First-principles data

When CrNiSi (Pnma) (spins parallel) is calculated with PBEsol, the maximum site-projected spin moment is 1.700 μ_B, the mean density of states in a window of roughly ±0.4 eV centred on EF is 0.872 states/eV per atom and the spin polarization ratio near the Fermi energy is 28.61 %.
When MgMnO6Te (P312, trigonal) (at 6 gigapascals) is calculated with DD-r2SCANH (remark: not the ground state), the maximum site-projected spin moment is 2.884 μ_B.
When GdI3O9 (P21/c, monoclinic) is calculated with HSE06, the maximum site-projected spin moment is 6.946 μ_B.
When a neutral O vacancy (site 1 of 3) in KGaCr2O8 (C2/m) (36-atom cell) is calculated with r2SCAN+rVV10 (remark: doubtful: differences from other cells or methods may come from unequal k-meshes, smearings or other settings), the maximum site-projected spin moment is 1.398 μ_B.
When HfIrO6Sr2 (C2/m, monoclinic) is calculated with HISS, the maximum site-projected spin moment is 0.634 μ_B.
We ran r2SCAN+rVV10 on Mn2As2O7 (manganese pyroarsenate) (C2/m, monoclinic) (remark: not the ground state; doubtful: the result may have an error that comes from the set-up or the analysis) and found that its maximum site-projected spin moment is 4.372 μ_B.
When Li14Mn2O9 (P-3, trigonal) (+2% (0001) biaxial strain) is calculated with PBEsol+SOC, the maximum site-projected spin moment is 4.154 μ_B and the largest orbital moment magnitude on any atom is 0.001 μ_B.
We ran WC on C6Mn2N6Ru (P-31m, trigonal) and found that its maximum site-projected spin moment is 4.329 μ_B.
When NiSb2O6 (nickel antimonate) (P42/mnm, tetragonal) is calculated with HSE06, the maximum site-projected spin moment is 1.760 μ_B. Experiment gives it an ordered moment of 1.6 μB (for Ni, 1.5 K, neutron powder diffraction).
We ran PBEsol+U+SOC on PrRbSe2 (R-3m, rhombohedral) and found that its maximum site-projected spin moment is 1.855 μ_B and its largest orbital moment magnitude on any atom is 2.275 μ_B.
When Cu2S5Sr2U (C2/m, monoclinic) is calculated with r²SCAN, the maximum site-projected spin moment is 2.122 μ_B.
We ran MN15 on C4H8CuN2O4 (P21/c, monoclinic) (at 6 gigapascals) and found that its maximum site-projected spin moment is 0.687 μ_B.
We ran MS0 on MoAlOF2 (P4/mmm) (on the lattice of MoInOF2) (remark: doubtful) and found that its maximum site-projected spin moment is 0.957 μ_B.
When MnMoTe4 (P-3m1, trigonal) is calculated with HSE06, the maximum site-projected spin moment is 3.897 μ_B.
We ran PBEsol+U on K2NiO2S2Sr2 (I4/mmm, tetragonal) and found that its maximum site-projected spin moment is 1.776 μ_B.
When MgMnMo2O8 (P2, monoclinic) (+0.5% (010) biaxial strain) is calculated with HSE06, the maximum site-projected spin moment is 4.545 μ_B, the strain-induced change in total energy is 0.355 meV per atom and the average of the two in-plane principal stresses (tension taken as positive) is 1.295 GPa.
When melilite CoGe2O7Sr2 is calculated with PBE+U, the maximum site-projected spin moment is 2.690 μ_B. In experiments on it, the ordered moment is 2.81 μB (for Co, 2.5 K, neutron powder diffraction).
When Br4Li2Mn (Cmmm, orthorhombic) is calculated with PBEsol, the maximum site-projected spin moment is 4.391 μ_B, the MAE (positive for easy axis) is -0.008 meV per atom, the K_MCA (> 0 for an easy axis) is -0.059 MJ/m³ and the local orbital moment on the most magnetic species is 0.011 μ_B.
We ran r²SCAN on the neutral Va_Rb defect (site 2 of 2) in Cl6LaRb3 (R-3, rhombohedral) (cell size N_atoms = 30) and found that its maximum site-projected spin moment is 0.109 μ_B.
We ran r2SCAN+rVV10 on the (11-20) surface of RbNiBr3 (P63/mmc) (10.9 Å film) (remark: not the ground state) and found that its maximum site-projected spin moment is 1.556 μ_B.